First-principles data

At the r2SCAN level, monoclinic silicon(IV) oxide (space group #4) (at 16 GPa) shows a V/N of 10.8 Å^3/atom. As measured, SiO2 (P3121) at ambient pressure has a volume of 12.56 Å³/atom (diffraction). According to r2SCAN, hexagonal GaZn2Ni (space group #194) has a density of states N(E) averaged over approximately E_F ± 0.2 eV of 0.243 states/eV per atom.